Computed values

ZrPH (F$\bar{4}$3m, cubic)
functional: r²SCAN
V/N: 13.0 Å3/atom

MnUNSe (P4/nmm, tetragonal)
functional: r²SCAN+rVV10
V/N: 16.6 Å3/atom

CaPb$_{2}$WO$_{6}$ (R3, rhombohedral)
functional: r²SCAN
V/N: 14.4 Å3/atom

ZnGeF$_{6}$ (R$\bar{3}$, rhombohedral)
functional: r²SCAN
V/N: 11.8 Å3/atom

UV2O8 (C2/m)
functional: r²SCAN+rVV10
V/N: 11.8 Å3/atom
experiment: UV2O8 (Pnma): volume = 15.90 Å³/atom (diffraction)

Rb2PbCl4 (I4/mmm)
functional: r²SCAN+rVV10
V/N: 36.6 Å3/atom

rhombohedral Pb$_{3}$(PO$_{4}$)$_{2}$
functional: r²SCAN+rVV10
V/N: 13.3 Å3/atom
experiment: Pb3(PO4)2 (C2/c): volume = 13.72 Å³/atom (diffraction)

rock-salt AgCl (Fm-3m)
functional: GGA-PBE
V/N: 22.0 Å3/atom
experiment: volume = 21.33 Å³/atom (diffraction)

Gd$_{2}$Co$_{3}$B$_{6}$ (Cmmm, orthorhombic)
functional: r²SCAN
V/N: 10.6 Å3/atom

CuCrSe$_{2}$ (P$\bar{3}$m1, trigonal)
functional: r²SCAN+rVV10
V/N: 17.3 Å3/atom
experiment: CuCrSe2 (R3m): volume = 18.89 Å³/atom (diffraction)

ordered Mg$_{0.5}$Hg$_{0.5}$Se (R3m, rhombohedral)
functional: GGA-PBEsol
V/N: 27.5 Å3/atom

LiN$_{3}$ (C2/m, monoclinic)
functional: r²SCAN
V/N: 10.7 Å3/atom